{"formula": "lead monoxide (PbO)", "sg": "Pnma, #62", "xc": "G0W0 with spin-orbit coupling", "calculated band-gap energy [eV]": 2.62, "experiment": "PbO (α-PbO litharge, tetragonal, P4/nmm): band gap = 1.92 eV"}
{"formula": "WBr2Cl2", "sg": "C2/m, #12", "xc": "HSE06", "calculated band-gap energy [eV]": 1.11}
{"formula": "MgV3O8", "sg": "P21/c, #14", "xc": "r²SCAN+U", "calculated band-gap energy [eV]": 1.61}
{"formula": "TlLaHgTe3", "sg": "Cmcm, #63", "xc": "r²SCAN+rVV10", "calculated band-gap energy [eV]": 1.37}
{"formula": "Rb2V3F8", "sg": "C2/m", "xc": "HSE06", "calculated band-gap energy [eV]": 2.98}
{"formula": "MgNaAgSnS4", "sg": "I-4, #82", "xc": "DD-r²SCANH", "calculated band-gap energy [eV]": 3.31}
{"formula": "CuFeCr4Se4S4", "sg": "F-43m", "xc": "HSE06", "calculated band-gap energy [eV]": 0.91}
{"formula": "Ga2MoWO8F2", "sg": "P-4m2, #115", "xc": "HSE06", "calculated band-gap energy [eV]": 4.84}
{"formula": "NiCuZn6", "sg": "I4/mmm, #139", "xc": "r²SCAN", "calculated band-gap energy [eV]": 0.00}
{"formula": "BaSrGeSi3", "sg": "Pnma, #62", "xc": "r²SCAN", "calculated band-gap energy [eV]": 0.89}
{"formula": "In3GaP4", "sg": "R-3m, #166", "case": "at 3 GPa", "xc": "AM05", "calculated band-gap energy [eV]": 0.00, "experiment": "In0.75Ga0.25P (P63mc): band gap = 1.6 eV (nanostructure, 10 K, photoluminescence assigned to band-to-band emission)"}
{"formula": "MnGaCr2Te6", "sg": "R3, #146", "xc": "HSE06", "calculated band-gap energy [eV]": 0.00}
{"formula": "Cs2NiTe2", "sg": "Pnnm, #58", "xc": "HSE06", "calculated band-gap energy [eV]": 1.86}
{"formula": "Li2PbThS4", "sg": "P2/m, #10", "xc": "HSE06", "calculated band-gap energy [eV]": 2.15}
{"formula": "RhCoPd2As2", "sg": "P-4m2", "xc": "HISS", "calculated band-gap energy [eV]": 0.00}
{"formula": "Pd5Cu", "sg": "P-62m, #189", "xc": "HSE06", "calculated band-gap energy [eV]": 0.00}
{"formula": "Y7Cu3Te12", "sg": "P1, #1", "xc": "HSE06", "calculated band-gap energy [eV]": 1.00}
{"formula": "YAgSe2", "sg": "P3m1, #156", "xc": "HISS", "calculated band-gap energy [eV]": 3.06}
{"formula": "strontium thioaluminate (SrAl2S4)", "sg": "I422, #97", "case": "+1.6% biaxial strain in the (110) plane", "xc": "PBEsol+D3(BJ)", "calculated band-gap energy [eV]": 3.34}
{"formula": "LiYRhSb", "sg": "F-43m", "xc": "HSE06", "calculated band-gap energy [eV]": 1.01}
{"formula": "Cs2ZnGe3Se8", "sg": "P212121, #19", "case": "on the r2SCAN+rVV10 structure", "xc": "B3LYP", "remark": "it relaxed far from the starting structure", "calculated band-gap energy [eV]": 2.64, "experiment": "band gap = 2.31 eV (orthorhombic)"}
{"formula": "RhVS3", "sg": "R3m", "xc": "r²SCAN+rVV10", "calculated band-gap energy [eV]": 0.27}
{"formula": "NaLuPo2(11-20) surface", "sg": "R-3m, #166", "case": "8.8 Å film", "xc": "r²SCAN", "calculated band-gap energy [eV]": 1.79}
{"formula": "K3Na(SeO3)2", "sg": "P-3m1, #164", "xc": "HSE06", "calculated band-gap energy [eV]": 5.55}
{"formula": "MgCd3O4", "sg": "Cmmm, #65", "case": "Cmmm order", "xc": "r²SCAN", "calculated band-gap energy [eV]": 0.51}
{"formula": "RbLi2InCl6", "sg": "R-3", "xc": "HSE06", "calculated band-gap energy [eV]": 5.42}
{"formula": "Rb2PdP2", "sg": "Cmcm, #63", "xc": "HSE06", "calculated band-gap energy [eV]": 1.77}
{"formula": "Ag2AlGaGeO6", "sg": "C2", "xc": "LDA", "calculated band-gap energy [eV]": 1.23}
{"formula": "C32H26N2O2S4", "sg": "P-1, #2", "xc": "r²SCAN+rVV10", "calculated band-gap energy [eV]": 0.85}
{"formula": "Sc2Pd2LiAu", "sg": "Amm2, #38", "xc": "r²SCAN+SOC", "calculated band-gap energy [eV]": 0.00}
{"formula": "TiMoSi4(001) surface", "sg": "C2/m, #12", "case": "14.1 Å film", "xc": "r²SCAN+SOC", "calculated band-gap energy [eV]": 0.00}
{"formula": "CsRbCaBr4", "sg": "I4mm, #107", "case": "on the lattice of CsRbCaCl4", "xc": "GGA-PBEsol", "calculated band-gap energy [eV]": 4.40}